Reported measurements

GdInAu2 (Fm-3m, Z = 4, diffraction) by measurement -> unit cell volume 334.3 Å³
C9H9ClN4O (P-1, 48 atoms per cell, 293 K, diffraction) by measurement -> unit cell volume 500.2 Å³
C8H9I3O2Te (P-1, 46 atoms per cell, 293 K, diffraction) by measurement -> unit cell volume 713.1 Å³
La2Mn3Cu9P7 (P-6, 21 atoms per cell, 173 K, diffraction) by measurement -> unit cell volume 314.4 Å³
Sb2Te3 (rhombohedral tetradymite, R-3m, hexagonal axes, 15 atoms per cell, 300 K, hexagonal setting, powder XRD) by measurement -> unit cell volume 476.3 Å³
DyH2ClO2 (P21/m, 12 atoms per cell, 140 K, diffraction) by measurement -> unit cell volume 142.6 Å³
Hf (hcp, P63/mmc, 2 atoms per cell, 298 K, average for 100% Hf samples) by measurement -> unit cell volume 44.63 Å³
K2MoS4 (Pnma, 28 atoms per cell, 153 K, diffraction) by measurement -> unit cell volume 770.5 Å³